Calculated properties

r2SCAN gives Mg6AgIn3 intermetallic (space group P21/m) a formation energy of -0.1 eV per atom. PBEsol predicts that CaH2Li4P2Pb (space group Amm2) (1/1 superlattice) has a formation energy of -0.5 eV per atom. BEEF-vdW predicts that La2Zr2O7 (space group Fd-3m) has a formation energy of -3.5 eV per atom. In the lab, it shows a formation enthalpy of -4102 kJ/mol (powder, 298 K, high-temperature oxide melt drop solution calorimetry). r2SCAN predicts that HoCr4Al8 (space group I4/mmm) has a formation energy of -0.3 eV per atom. r2SCAN predicts that AgInSn3 intermetallic (space group C2/m) has a formation energy of 0.1 eV per atom. r2SCAN+rVV10 predicts that cesium protactinium uranium arsenide (Cs3PaU2As6) (space group C2/m) has a formation energy of -0.9 eV per atom. r2SCAN+rVV10 predicts that Cs2AgVSe4 (space group Fddd) has a formation energy of -1.1 eV per atom. r2SCAN+rVV10 gives gallium aluminum antimonide (GaAl2Sb3) (space group Imm2) a formation energy of -0.2 eV per atom. rev-vdW-DF2 predicts that Hf3Se7TeTi (space group P3m1) has a formation energy of -1.2 eV per atom. r2SCAN predicts that CuS4Sb2 (space group Fd-3m) has a formation energy of -0.2 eV per atom. r2SCAN+U predicts that lithium manganese tungsten oxide (Li2MnWO6) (space group R3) has a formation energy of -2.2 eV per atom. MACE-MPA-0 (machine-learned potential) predicts that Fe3Cu2 intermetallic (space group R-3m) (remark: not the ground state) has a formation energy of 0.1 eV per atom.